Simulation summary

C12H12N2Te2 (P-1), at 4 GPa by r²SCAN+D3(BJ) => lattice constant a 6.364 Å, cell parameter along the b axis 6.899 Å, cell length c 7.263 Å, theoretical density 2.786 g/cc, nearest-neighbor distance averaged over all atoms 1.213 Å, smallest first-neighbour distance of nitrogen 1.333 Å
zabuyelite (lithium carbonate) by HSE06 => E_form -1.98 eV/atom [measured: formation enthalpy = -1200 kJ/mol, or -2.1 eV/atom (thermochemical compilation)]
Ge2Pt3Rh (Pmc21) by r²SCAN => volume 15.1 Å³/atom
Cmcm CaPtO3(011) on Pnnm PtO2(110) by r²SCAN+rVV10 with HSE06 band edges => VBO (film − the substrate) 0.02 eV, CBO (film − the substrate) 1.02 eV
Bi3CmRu4O14 (R-3m) by r²SCAN => 6s orbital population per Bi atom (occupied states) 1.8, bismuth 6s band centre (filled states only, Fermi level at zero) -9.62 eV, 6p orbital population per Bi atom (occupied states) 1.3, bismuth 6p band centre (filled states only, Fermi level at zero) -5.35 eV, Cm 6d orbital occupancy per atom 1.1, occupied Cm 6d band center relative to the Fermi level -5.28 eV
bixbyite indium(III) oxide, interstitial B (B_i) diffusion, q=+3 by r²SCAN => three-dimensional migration energy 1.78 eV
Ir3Si2 (P-6m2), (11-24) surface by r²SCAN => work function Φ 4.88 eV
Ba2CaPt2 (Immm) by r²SCAN => PDOS(E_F) of barium 5d orbitals per eV per atom of Ba 0.57, PDOS(E_F) of calcium 3d orbitals per eV per atom of Ca 0.26, PDOS(E_F) of platinum 5d orbitals per eV per atom of Pt 0.13
Bi2Cu2O4SSeZr (Cmcm) by PBEsol => calculated energy band gap 0.37 eV
C15H26O3S (P1) by r²SCAN+rVV10 => ratio of bulk to shear moduli (K/G) 1.86, longitudinal wave velocity 3.91 km s⁻¹, speed of sound (transverse waves) 2.19 km s⁻¹, mean acoustic wave velocity 2.43 km s⁻¹, Debye temp. 364 K, minimum lattice thermal conductivity 1.2 W/(m·K)
TeO2 (C2/c) by r²SCAN+rVV10 => constant-volume specific heat capacity at 298 K 0.358 J/g·K
GeIn3 (I4/mmm) by PBEsol => volume 23.6 Å³/atom
defect chalcopyrite mercury indium selenide by r²SCAN and r²SCAN+rVV10 (remark: signs depend on the cell's orientation) => r41^ion -2.28 pm/V, r63^ion -1.03 pm/V, r51^ion 0.16 pm/V, r13^ion 0.02 pm/V
AlGa4P5 (R3m) by PBEsol => minimum optical phonon frequency ω_min at the Γ point (imaginary modes negative) 56.09 cm⁻¹, average high-frequency dielectric constant 10.14, isotropic average of the lattice thermal conductivity tensor at 300 K 53.60 W/(m·K), κ_lat ⊥ c at 300 K 60.76 W/(m·K), average κ_L at 300 K (isotopically pure) 56.12 W/(m·K), orientationally averaged refractive index in the long-wavelength limit 3.185
gamma0-lithium magnesium orthosilicate by r²SCAN with spin–orbit coupling => valence-band spin splitting 0.00 meV, valence-band spin-splitting coefficient α 0.00 eV Å, CB spin splitting 0.00 meV, CB spin-splitting coefficient α 0.00 eV Å
cubic NaCl(100) on top of perovskite CaSnO3(010) by r²SCAN+rVV10 with HSE06 band edges => VBO (film − the substrate) -0.593 eV, CBO (film − the substrate) 1.88 eV
W2IrCo (P4/mmm), neutral Ir-on-W antisite, 32-atom cell by HSE06 => near-Fermi-level density of states (DOS, window half-width ≈ 0.4 eV) 0.370 states/eV per atom
AlF6TlV (Imma) by HSE06 => maximum absolute site-projected moment within V spheres 2.27 Bohr magnetons
CoTi2Zn (P4/mmm) by r²SCAN => shear modulus 68.0 GPa, Young's modulus 175 GPa, Poisson coefficient 0.29, theoretical density 6.36 g/cc, inverse volume compressibility 137 GPa, universal anisotropy index A^U 0.72
Si(111) with an Ir2Si overlayer, with segregated Ge by r²SCAN => interface energy per unit area -0.04 J/m²
I-42d SiO2(100) on Pm-3m CsPbBr3(110) by r²SCAN+rVV10 with HSE06 band edges => VBO (film − the substrate) -4.28 eV, CBO (film − the substrate) 2.53 eV
GaH2K (Cmcm) by r²SCAN with spin–orbit coupling => undoped electrical conductivity over relaxation time at 900 K 0.0025 ×10¹⁸ per Ω m s
manganese disulfide (R-3m) by r²SCAN+rVV10 => net spin moment 1.00 μB per atom
BaMo6Te3S3 (P-6) by r²SCAN+rVV10 => average Bader charge of Ba 1.43 e, average Bader charge of Mo 0.62 e, average Bader charge of Te -0.71 e, average Bader charge of S -1.01 e
Be4SeTe3 (Amm2), under biaxial strain of +1% in the (010) plane by PET-MAD-S 1.6+D3(BJ) (machine-learned potential) => minimum optical phonon frequency ω_min at the Γ point (imaginary modes negative) 23.17 cm⁻¹
HgS2Zn (R3m) by HSE06 => E_form -0.58 eV/atom
AlGaRu2 (Fm-3m) by r²SCAN => E_form -0.52 eV/atom
half-Heusler PdSbSc by HSE06 => calculated energy band gap 0.47 eV [measured: band gap = 0.23 eV]
CaLaMgZn (P4mm) by r²SCAN => spectral width of the indefinite-permittivity range 0.00 eV, average interband contribution to Im(ε) in the 800–2500 nm range 40
garnet YAG, Va_O-mediated S_O diffusion, q=0 by HSE06 (remark: At the highest saddle the closed shell isn't the lowest electronic state) => migration energy along [1 -1 -1] 3.64 eV, max. E_TS over solute jumps 3.04 eV
Ba2BiBr (R-3m) by r²SCAN with spin–orbit coupling => valence-band spin splitting 0.00 meV, valence-band spin-splitting coefficient α 0.00 eV Å, CB spin splitting 0.00 meV, CB spin-splitting coefficient α 0.00 eV Å
CuInS5Zn3 (P1), vacant Zn site, crystallographic site 1a located at 0.99, 0.4, 0.79 by r²SCAN with HSE06 band edges (remark: further charges may be stable) => no-phonon line energy for electron trapping by the defect in charge state -1 1.39 eV, reorganization energy for electron capture by the q = -1 defect 0.17 eV, average phonon energy for electron capture in charge state -1 29 meV, lower bound on the Huang–Rhys factor S for electron capture in charge state -1 5.8, classical electron capture barrier ΔE_b (initial charge -1) 2.26 eV, peak photon energy emitted if electron capture by the -1 charge state is radiative 1.23 eV